Calculated properties

Compound & Symmetry & Case & Functional & Remark & Result & measured \\
\hline
Mg₃GaO & Pm3̄m, no. 221 & - & DFT (PBEsol) & - & volume 15.3 Å³/atom & - \\
CrN₂ & P6̄m2, no. 187 & - & r2SCAN + spin-orbit coupling & The undoped crystal's own electrons and holes change the coefficient by 10 μV/K or more up to 10¹⁸ per cm³ at 600 K and up to 10¹⁹ at 900 K, and the second set's often at heavier doping and lower temperature too. Those values hang on the gap, and on giving electrons and holes the same relaxation time. r2SCAN usually makes a gap too narrow. HSE06 gives these bands a gap of 0.47 eV & undoped Seebeck coefficient with scattering by density of states (300 K) 747 μV/K; undoped Seebeck coefficient with scattering by density of states (600 K) 395 μV/K; undoped Seebeck coefficient with scattering by density of states (900 K) 291 μV/K & - \\
MgHfAu₄ & C2/m, no. 12 & - & r2SCAN meta-GGA & - & states at the Fermi level 0.30 per eV per atom & - \\
Ag2CuFeF7 & C2/c & - & r2SCAN+U & - & electron effective mass 14.00 m_e & - \\
Li₂CoF₄ & C2/m, no. 12 & - & r2SCAN+U & - & field gradient Vzz (Co) 9.05 ×10²¹ V/m²; field gradient's asymmetry (Co) 0.93; quadrupole coupling size (Co) 91.9 MHz; highest NQR line (Co) 17.9 MHz & - \\
CsKGa₂I₈ & R3̄, no. 148 & - & r2SCAN+rVV10 & - & field gradient Vzz (Cs) -2.23 ×10²¹ V/m²; field gradient's asymmetry (Cs) 0.00; quadrupole coupling size (Cs) 0.185 MHz; highest NQR line (Cs) 0.040 MHz; field gradient Vzz (K) -0.167 ×10²¹ V/m²; field gradient's asymmetry (K) 0.00 & - \\
Mg3Au5 & Cmmm & - & r2SCAN meta-GGA & metallic, and in good metals electrons carry most of the heat & bulk over shear modulus 3.95; longitudinal sound speed 3.36 km/s; transverse sound speed 1.46 km/s; mean sound speed 1.65 km/s; Debye temperature 189 K; minimum lattice thermal conductivity 0.52 W/(m K) & - \\
Ca₂GeBr₆ & P3̄1m, no. 162 & at T = 300 K & r2SCAN+rVV10 & - & lattice thermal conductivity 1.4 W/(m K); isotopically pure lattice thermal conductivity 1.4 W/(m K); lattice thermal conductivity in 100 nm grains 1.1 W/(m K); lattice thermal diffusivity 1.1 mm²/s; isochoric heat capacity 1.29 MJ/(m³ K); heat capacity weighted anharmonic linewidth percent of frequency 3.9 & - \\
Au6LiAg & Cmmm & +1.5% uniaxial strain along [010] & DFT (PBEsol) & - & lowest optical phonon at the zone centre (negative if imaginary) 53.14 cm⁻¹ & - \\
NaBiS₂ & R3̄m, no. 166 & - & WC & - & formation energy -0.55 eV/atom & - \\
YZn₃ & Pnma, no. 62 & - & r2SCAN meta-GGA & - & density 6.55 g/cm³; energy above competing phases -4 meV/atom; cohesive energy 2.54 eV/atom; states at Fermi level 0.42 per eV per atom & - \\
Ag₃Bi₃ZrS₈ & R3̄m, no. 166 & - & r2SCAN meta-GGA & - & shear modulus 19.0 GPa; Young's modulus 51.4 GPa; Poisson ratio 0.35; density 6.18 g/cm³; hydrostatic bulk modulus 56.9 GPa; universal anisotropy index 1.8 & - \\
CaEu₃Nb₂O₉ & P3̄m1, no. 164 & - & r2SCAN meta-GGA & - & magnetic moment 1.40 μB/atom & - \\
CsSrBr₃ & Pnma, no. 62 & carriers: electrons & a thermal average over PBEsol's bands (fitted to HSE06's) & - & electrons' conductivity mass on HSE06's bands 0.367 mₑ & - \\
Li4InAsO6 & C2 & Li vacancy, site 2a at 0 0.29 0 & r2SCAN with HSE06 band edges & further charges may be stable & unpaired electrons (charge 0) 1; unpaired electrons (charge -1) 0.00 & - \\
Zr₂MoGe₂ & P4/mbm, no. 127 & - & r2SCAN+SOC & - & density of states within about 0.2 eV of the Fermi level 0.300 states/eV per atom & - \\
TiWAl & I4mm, no. 107 & - & DFT (PBEsol) & - & bulk modulus 169 GPa & - \\
FeCo4Al & C2/m & (310) surface & r2SCAN meta-GGA & - & work function 4.76 eV & - \\
Rb₆Ti₇Te₁₄ & P3̄, no. 147 & - & r2SCAN meta-GGA & the magnetic order is undecided & largest atomic moment 0.90 μB; magnetisation 0.08 T; lead of parallel spins over the best other order 0.0 meV per magnetic atom & - \\
HgMn(SeCN)₄ & I4̄, no. 82 & - & r2SCAN meta-GGA & - & volume 22.6 Å³/atom & volume 21.46 Å³/atom (295 K, diffraction) \\
Ba₃O₂Br & P3̄m1, no. 164 & (011̄2) surface & r2SCAN meta-GGA & - & adsorption energy of whole N2 in r2SCAN -0.87 eV & - \\
AgFeO2 & C2/c & - & r2SCAN+U shifted to the HSE06 gap & - & refractive index at long wavelengths 2.47; electronic permittivity 6.08; refractive index at 589 nm 2.69; birefringence at long wavelengths 0.119; birefringence at 589 nm 0.161; onset of direct absorption at 1 per μm 2.48 eV & - \\
Cu₂FeSbO₆ & P1, no. 1 & - & r2SCAN+U & - & elastic constant (C24) -13.3 GPa; elastic constant (C25) 4.0 GPa; elastic constant (C26) 2.7 GPa; elastic constant (C34) -28.3 GPa; elastic constant (C35) 7.1 GPa; elastic constant (C36) 5.3 GPa & - \\
Ni₂RhIrAl₄ & R3̄m, no. 166 & - & r2SCAN meta-GGA & - & states at Fermi level with spin-orbit coupling 0.62 per eV per atom; cohesive energy with spin-orbit coupling 5.23 eV/atom & - \\
fluorite-type SrCl₂ & - & hole-type charge carriers & r2SCAN + spin-orbit coupling & - & highest power factor over relaxation time (300 K) 29 ×10¹⁰ W/(m K² s); highest power factor over relaxation time (600 K) 67 ×10¹⁰ W/(m K² s); highest power factor over relaxation time (900 K) 100 ×10¹⁰ W/(m K² s) & - \\
C6H2BrClI2 & P21 & - & r2SCAN+rVV10 & - & mean Bader basin volume (C) 10.7 Å³; mean Bader basin volume (H) 6.5 Å³; mean Bader basin volume (I) 42.0 Å³; mean Bader basin volume (Br) 33.3 Å³; mean Bader basin volume (Cl) 29.7 Å³ & - \\
La₃Au₂N & Cmcm, no. 63 & - & r2SCAN meta-GGA & - & elastic constant (C11) 110 GPa; elastic constant (C12) 60.2 GPa; elastic constant (C13) 44.7 GPa; elastic constant (C22) 105 GPa; elastic constant (C23) 46.9 GPa; elastic constant (C33) 86.0 GPa & - \\
alpha-Al₂O₃ & R3̄c, no. 167 & C(O)-C(O) complex & HSE06 hybrid DFT & C_O–C_O(+8) may not be converged; the host may rearrange around C_O–C_O(+8); C_O(+6) may not be converged; a level of C_O–C_O may be missing & binding energy (positive if they attract) (Fermi level at the valence band's top) -6.62 eV & - \\
PdPtBi₄ & P2₁/c, no. 14 & - & r2SCAN+rVV10 & - & colour CIELAB (L*) 85; colour CIELAB (a*) 0.00; colour CIELAB (b*) 0.00; colour CIELAB (C*) 0.00 & - \\
Mg7Pd & R-3m & - & r2SCAN meta-GGA & - & nearest neighbours (Mg–Pd) 2.76 Å; nearest neighbours (Mg–Mg) 2.86 Å & - \\
α-PbO & P4/nmm, no. 129 & C(O) center & r2SCAN+rVV10 with HSE06 band edges & further charges may be stable & transition level below conduction band (+4/+3) 1.86 eV; transition level above valence band (+3/+2) 0.76 eV; transition level below conduction band (+3/+2) 1.14 eV; transition level above valence band (+2/-1) 1.18 eV; transition level below conduction band (+2/-1) 0.71 eV & - \\
HfCuAuIn & F4̄3m, no. 216 & - & r2SCAN meta-GGA & - & nearest neighbours (Au–In) 2.84 Å; nearest neighbours (Cu–In) 2.84 Å; nearest neighbours (Hf–Cu) 2.84 Å & - \\